Computed values

Compound & Space group & System & Method & Calculated bandgap [eV] & lab value \\
\hline
Mg2Si & Fm-3m & - & PBE0 & 1.2 & band gap 0.77 eV (antifluorite, 0 K, indirect) \\
silicon(IV) sulfide (SiS$_{2}$) & #182 & - & r²SCAN+D3(BJ) & 1.9 & - \\
Ga2 P4 Sr3 & #15 & - & hybrid DFT (HSE06) & 1.8 & - \\
zinc tin trioxide (ZnSnO$_{3}$) & - & freestanding sheet & HSE12s & 0.5 & - \\
Fe2 O15 P5 & #7 & - & r²SCAN+U & 0.5 & - \\
ordered InSb$_{0.5}$As$_{0.5}$ & #115 & - & hybrid DFT (HSE06) & 0.1 & InSb0.5As0.5 (alloy, zinc blende, F-43m): band gap 0.11 eV (film, 5 K, magneto-infrared transmission) \\
B2 Co1 Pd1 & #26 & using the CoNiB$_{2}$ cell parameters & hybrid DFT (HSE06) & 0.0 & - \\
ordered Sn$_{0.25}$Ge$_{0.75}$O$_{2}$ & #113 & - & an optimally tuned hybrid with spin-orbit coupling & 4.1 & - \\
Ag2 As3 Cu1 Sr3 & #155 & -1% equibiaxial strain in (10$\bar{1}$0) & hybrid DFT (HSE06) & 0.0 & - \\
Fr2 Rb6 Se1 Te3 & #42 & - & DD-RSH-CAM & 3.4 & - \\
LiLuNiSn & F-43m & -2% biaxial strain in the (001) plane & hybrid DFT (HSE06) & 0.5 & - \\
Cu1 Sb1 & #11 & - & hybrid DFT (HSE06) & 0.0 & - \\